optB86b-vdW run on Pb2SnIF5 (Cm) finished: cell volume per atom = 19.7 A^3/atom
r²SCAN run on CsH4F5 (Fdd2) finished: cell volume per atom = 14.4 A^3/atom
GGA-PBEsol run on tetragonal Ga2AlNAs2 (No. 119) finished: cell volume per atom = 18.4 A^3/atom
r2SCAN+rVV10 run on tetragonal KTl4Te3 (No. 140) finished: cell volume per atom = 32.7 A^3/atom
r²SCAN run on K3Lu(BO3)2 (Pnnm) finished: cell volume per atom = 14.3 A^3/atom
GGA-PBE run on B1 SrS finished: cell volume per atom = 27.8 A^3/atom; vs measured: volume = 27.26 Å³/atom (diffraction)
vdW-DF3-opt2 run on post-perovskite CaPtO3 finished: cell volume per atom = 11.4 A^3/atom; vs measured: volume = 11.40 Å³/atom (diffraction)
r²SCAN run on tetragonal CaBeSi (No. 129) finished: cell volume per atom = 18.2 A^3/atom
GGA-PBEsol run on CaC2-type YC2, -2% uniaxial deformation along [001] finished: cell volume per atom = 13.2 A^3/atom; vs measured: unstrained YC2 (I4/mmm): volume = 13.95 Å³/atom (diffraction)
r²SCAN run on tetragonal ScOs4Al8 (No. 139) finished: cell volume per atom = 14.6 A^3/atom
r²SCAN run on Ba2NiH5 (Pmn21) finished: cell volume per atom = 15.3 A^3/atom
GGA-PBEsol run on Heusler TiNi2Ga finished: cell volume per atom = 12.3 A^3/atom; vs measured: volume = 12.71 Å³/atom (diffraction)